First-principles data

CaRu2Ga3 (Cmcm) by r²SCAN → formation energy from the elements -0.4 eV atom⁻¹
B2 TmAu by rev-vdW-DF2 → volume 22 Å^3/atom; vs observed: volume = 21.80 Å³/atom (diffraction)
cubic double perovskite Sr2GaTaO6 by HSE06 → calculated bandgap energy 5.6 eV
Na2CaP2O7 (P-1), 300 K by r²SCAN → frequency below which phonons contribute 50% of κL in 100 nm grains 67 cm^-1, frequency below which phonons contribute 90% of κL in 100 nm grains 271 cm^-1